With r²SCAN, we obtain for Hf₄MgRu₅ (P4/mmm, tetragonal) a volume of 16.5 Å³ per atom. With r²SCAN, we obtain for ordered Mg₀.₅Hg₀.₂₅Zn₀.₂₅S (Cm, monoclinic) (-1.5% (010) biaxial strain) a volume of 22.2 Å³ per atom. Calculations on IO₆PtRb (P312, trigonal) with SevenNet-0 (machine-learned potential) yield a volume of 17.3 Å³ per atom. With GGA-PBEsol, we obtain for As₂OSr₄ (I4mm, tetragonal) a volume of 26.9 Å³ per atom. With WC, we obtain for Ba2SrZn (P4/mmm) a volume of 43.4 Å³ per atom. Calculations on ScGa15S16 (P3m1) with HSE06+D3 yield a volume of 21.2 Å³ per atom. Calculations on MgO (Cmc2₁, orthorhombic) with DFT-LDA yield a volume of 11.4 Å³ per atom. Experimentally, MgO (Fm-3m) has a volume of 9.34 Å³/atom (300 K, diffraction). Calculations on Ba5Re3O15Br (P63cm) with r²SCAN yield a volume of 17.1 Å³ per atom. In experiments on Ba5Re3O15Br (P63cm), the volume is 16.90 Å³/atom (diffraction). With r2SCAN+D3(BJ), we obtain for S₂Se₂Te₂W₃ (P3m1, trigonal) (-2% (0001) biaxial strain) a volume of 21.0 Å³ per atom. With r²SCAN, we obtain for PdAu5In2 (Pbam) a volume of 17.9 Å³ per atom. With HSE, we obtain for Pd₂Te (P6₃/mmc, hexagonal) a volume of 19.3 Å³ per atom. Calculations on Al₃CuPd₄ (P4/mmm, tetragonal) with PET-MAD-S 1.6 (machine-learned potential) yield a volume of 13.9 Å³ per atom.